Simulation summary

Task: estimate the Tersoff (force field) result for Ge (space group Ia-3) (pressurized to 2 GPa).
Answer: volume 20.4 Å³/atom
Measurements on Ge (Fd-3m) at ambient pressure find a volume of 22.64 Å³/atom (298 K, diffraction).

Q: What does DFT-r2SCAN give for RhIrPt (space group I4mm)?
A: The net magnetic moment is 0.19 μB/atom.

Q: What does DFT-r2SCAN give for Sr3Fe2O5Br2 (space group I4/mmm)?
A: The density is 4.99 g/cm³, the energy above competing phases is -20 meV/atom and the cohesive energy is 5.06 eV/atom.

Task: estimate the DD-r²SCANH with spin-orbit coupling result for LaZrTaO$_6$ (space group P321).
Answer: theoretical band gap 6.62 eV

Q: What does SevenNet-0 (machine-learned potential) give for AgCuAl (space group P3m1)?
A: The lowest optical phonon at the zone centre (negative if imaginary) is 75.88 cm⁻¹.

Task: estimate the WC result for rock-salt NaF.
Answer: theoretical band gap 6.22 eV
In experiments on it, the band gap is 11.5 eV.

Q: What does r²SCAN+rVV10 give for Li$_2$HgO$_2$ (space group I4/mmm)?
A: The volume is 11.3 Å³/atom.

Task: estimate the DFT-PBEsol result for cubic SrF$_2$ (pressurized to 5 GPa) (remark: doubtful).
Answer: hole mass (harmonic mean over directions) 2.051 m_e

Q: What does DFT-PBE give for BaMn$_2$Zn$_3$ (space group Cmcm)?
A: The largest spin moment on one atom is 3.370 μB.

Q: What does DFT-PBE give for Pt$_7$Li (space group Fm-3m)?
A: The formation energy is -0.26 eV/atom.

Task: estimate the DFT-r2SCAN result for ThNi8Si5 (space group I4/mcm).
Answer: volume 12.3 Å³/atom

Task: estimate the DFT-PBE result for BaIn$_3$ (space group Pm-3m) (wavelength: 633, thickness: 10).
Answer: chroma C* 7, share of sunlight that a flat surface absorbs 22 %, transmittance of daylight through a film 10 nm thick 39 %, width of the hyperbolic range of photon energy 0.00 eV and contrast of the reflectance between polarisations at 633 nm 0 points

Task: estimate the isotropic Eliashberg theory in r²SCAN result for Na$_3$PtH$_4$ (space group Pmmm).
Answer: superconducting temperature by isotropic Eliashberg theory in r2SCAN 0.0 K

Q: What does r²SCAN+rVV10 give for PbBi$_2$CuO$_5$ (space group P-4)?
A: The volume is 15.0 Å³/atom.

Task: estimate the DFT-PBEsol result for MoCoAgCu (space group F-43m).
Answer: lowest optical phonon at the zone centre (negative if imaginary) 165.0 cm⁻¹

Q: What does r²SCAN+rVV10 give for Li$_2$FeN$_2$ (space group Ibam) (spin-restricted)?
A: The bulk modulus is 108 GPa.

Task: estimate the PET-OMAD-S (machine-learned potential) result for L10 PtZn.
Answer: bulk modulus 187 GPa

Task: estimate the DFT-PBE result for Al$_3$SbAs$_2$ (space group P3m1).
Answer: mean electron effective mass 0.09 m_e

Q: What does the Wannier-Mott model (on r²SCAN's masses and permittivity) give for Cu$_2$AlBSe$_4$ (space group I-4)?
A: The radius of the exciton by the Wannier-Mott model is 32.9 Å and the binding energy of the exciton by the Wannier-Mott model is 0.028 eV.

Q: What does r²SCAN+rVV10 give for InBPSb (space group R3m)?
A: The mean electron effective mass is 0.31 m_e.

Task: estimate the r²SCAN+rVV10 result for SmBiPo (space group P4/nmm).
Answer: density 9.44 g/cm³, energy above competing phases 182 meV/atom and states at Fermi level 0.49 per eV per atom

Task: estimate the DFT-r2SCAN result for the (110) surface plane of TaC (space group F-43m) (13.6 Å thin film).
Answer: surface energy 2.38 J/m2
In experiments on TaC (phase not stated), the mean surface energy is 1.29 J/m² (1373 K).

Task: estimate the DFT-r2SCAN result for LiTi3N4 (space group I4/mmm).
Answer: net magnetic moment 0.00 μB/atom

Task: estimate the r²SCAN+U result for LiNiVO$_4$ (space group Cmcm).
Answer: largest atomic moment 1.70 μB, magnetisation 0.00 T and lead of parallel spins over the best other order -2 meV per magnetic atom

Task: estimate the DFT-PBE result for pyrite-type SiO2 (space group Pa-3).
Answer: volume 7.5 Å³/atom
Experimentally, SiO2 (P3221) has a volume of 12.55 Å³/atom (diffraction).

Task: estimate the VASP (PBEsol) result for BAs with 10^19 beryllium dopant atoms per cubic centimetre, synthesized at 800 °C with the anion share set to 0.5.
Answer: log10 of the holes per cm³ 19.00, log10 of the solubility per cm³ 19.67 and supersaturation -0.284 eV

Task: estimate the r²SCAN, averaged at 300 K result for NaAgO (space group I4/mmm).
Answer: mean hole mass 4.63 mₑ

Task: estimate the PET-OMAD-S+D3(BJ) (machine-learned potential) result for InP.
Answer: mean lattice thermal conductivity at 300 K 58.36 W/(m K) and mean lattice thermal conductivity at 300 K with a single isotope of each element 58.98 W/(m K)
As measured, it has a thermal conductivity of 70 W/(m K) (zincblende, 298 K).

Q: What does DFT-r2SCAN give for Mo2AsP (space group P-6m2)?
A: The formation energy is -0.49 eV/atom.

Task: estimate the PBE+D3(BJ) result for an isolated sheet of HfSnS$_3$Se (space group Cm) (layer number N = 1).
Answer: cleavage energy 0.34 J/m2

Task: estimate the r²SCAN+rVV10 result for Tl(IO$_3$)$_3$ (space group R-3).
Answer: lowest optical vibration at Γ 55 cm⁻¹, highest vibration at Γ, with the longitudinal shift 814 cm⁻¹ and least principal static permittivity 6.97

Task: estimate the r²SCAN+U result for BaLaCuFeO$_5$ (space group P4mm).
Answer: density 6.47 g/cm³ and energy above competing phases -2 meV/atom